Values from experiment

Lu5Ge3 (P63/mcm, 298.15 K) | experimental | formation enthalpy -744.8 kJ/mol
CoGa3 (P42/mnm, powder, 298 K) | experimental | formation enthalpy -117.6 kJ/mol
BaF2 (Fm-3m, 298 K) | experimental | formation enthalpy -1209 kJ/mol
NaHg (Cmcm, powder, 291 K) | experimental | formation enthalpy -47.3 kJ/mol
Mg4Nb2O9 (P-3c1, powder) | experimental | formation enthalpy -4424 kJ/mol